Calculated properties

At the GGA-PBE level, Ga₁₀P₈SbAs (Pm, #6) shows an excess enthalpy over a mechanical mixture of R3m Ga₅P₄As and R3m Ga₅P₄Sb of 1.415 meV atom⁻¹.
At the anisotropic Eliashberg theory in r²SCAN level, Ca₂H₂Br (P-3m1, #164) shows an anisotropic Migdal–Eliashberg critical temperature Tc calculated with r²SCAN of 0.5 K.
At the r²SCAN+rVV10 level, Tb₈MgO₈Cl₁₀ (P-3m1, #164) (temperature: 300) shows an average lattice thermal conductivity κL at 300 K without isotope scattering (Boltzmann transport equation, r2SCAN) of 10.68 W/(m K), a τ_4ph⁻¹/τ_tot⁻¹ for heat-carrying modes (r2SCAN-BTE, T = 300 K) of 4 % and a phonon mean free path at 50% cumulative lattice thermal conductivity at 300 K (BTE, r2SCAN) of 38.7 nm.
At the HSE06@PBE level, La₂SSe₂ (P-6m2, #187) (+2.4% biaxial strain parallel to (10-10)) shows a theoretical band gap Eg of 2.01 eV.
According to GGA-PBE, Mo2C (Pbcn) (+1.5% uniaxial strain along [100]) has an a-axis lattice constant of 4.819 Å, a b of 6.021 Å, a cell length c of 5.189 Å, a mass density of 8.996 g/cc, a mean NN distance of 2.103 Å and a min. Mo–1NN distance of 2.103 Å. When Mo2C (Pbcn) is measured, a = 4.737, b = 6.032, c = 5.202 Å (powder XRD, on the paper's own axes). When unstrained Mo2C (orthorhombic, Pbcn) is measured, the density is 9.18 g/cm³ (298 K).
According to GGA-PBEsol, rock-salt ZrN (Fm-3m) (+1.5% uniaxial strain along [110], other dimensions held) has a mean NN distance of 2.276 Å, a min. N–1NN distance of 2.276 Å and a longest center-to-vertex distance in the N coordination polyhedron of 2.293 Å.
According to r2SCAN meta-GGA, ZrTc2 (I4/mmm) has a net magnetic moment μ of 0.00 Bohr magnetons per atom.
According to DFT-LDA, a 2D sheet of BN (Fmm2, #42) (2-layer stack) has a cleavage energy of 0.32 J/m².
At the GGA-PBEsol level, Ga3AsP2O12 (C2) (+1.6% biaxial strain in the (001) plane, other dimensions held) shows an E_strain of 0.927 meV atom⁻¹ and an average in-plane stress (σxx + σyy)/2 (tensile > 0) of 1.117 GPa.
At the GGA-PBE level, magnesium zinc oxide (Mg₃ZnO₄) (Pm-3m, #221) (-3% (001) biaxial strain, out-of-plane dimension fixed) (remark: doubtful) shows a directional harmonic mean hole mass ⟨1/mh*⟩⁻¹ of 0.884 m0.
According to HSE03, Sr (Fm-3m, #225) has a theoretical band gap Eg of 0.00 eV. When it is measured, the band gap is 0 eV (a metal, no gap).
At the r2SCAN meta-GGA level, the Na-Pt-Bi compound NaPt₂Bi₃ (R3m, #160) shows an average volume per atom of 25.0 A^3/atom.
At the GGA-PBE level, LuMgO(BO₃) (C2/m, #12) shows an average volume per atom of 11.2 A^3/atom.
At the r2SCAN meta-GGA level, BiCu₂BS₄ (I-42m, #121) shows a net magnetic moment μ of 0.00 Bohr magnetons per atom.
According to r2SCAN meta-GGA, V₃BC₂ (P-3m1, #164) has an E_form of -0.60 eV atom⁻¹.
According to r2SCAN meta-GGA, thallium technetium chloride (Tl₂TcCl₆) (Fm-3m, #225) has an E_form of -1.19 eV atom⁻¹.
At the r2SCAN meta-GGA level, rock-salt AgCl (Fm-3m) shows a bulk modulus of 51 GPa. Measurements on AgCl (Fm-3m) find a bulk modulus of 44.2 GPa (single crystal, 298 K, from single-crystal elastic constants).
According to GGA-PBEsol, the Ta-W compound TaW₂ (I4/mmm, #139) has a mass density of 18.68 g/cc, a mean NN distance of 2.745 Å, an a-axis lattice constant of 3.186 Å, a cell length c of 9.607 Å and a W-site bond length averaged over the 12 nearest neighbours of 2.897 Å.
According to GGA-PBEsol, Zr₂CN (P4/mmm, #123) (1/1 superlattice) has a ρ0 × λ (∥ c) of 10.56 10⁻¹⁶ Ω m².
According to r²SCAN+rVV10, cesium niobium iodide (CsNbI₆) (F-43m, #216) has a net magnetic moment μ of 0.00 Bohr magnetons per atom.
According to GGA-PBEsol, the Sr-Pd compound SrPd₅ (P6/mmm, #191) has a bulk modulus of 130 GPa.
At the GGA-PBEsol level, In3P2As (P3m1) shows a GH of 30.36 GPa, a Young's modulus E in the Hill approximation of 78.46 GPa, a c11 of 110.1 GPa, a c12 of 42.73 GPa, a c13 of 35.69 GPa and a c33 of 117.3 GPa.
At the r²SCAN+rVV10 level, indium sulfide (In₂S₃) (R-3c, #167) shows a static relative permittivity of 18.1. Measurements on In2S3 (β, I41/amd) find a static permittivity of 13.5 (300 K, n-type).
According to GFN1-xTB (tight binding), cubic AlAs (uniaxial strain ∥ [110]: +1.5%) has an average volume per atom of 21.8 A^3/atom. When unstrained AlAs (F-43m) is measured, the volume is 22.67 Å³/atom (diffraction).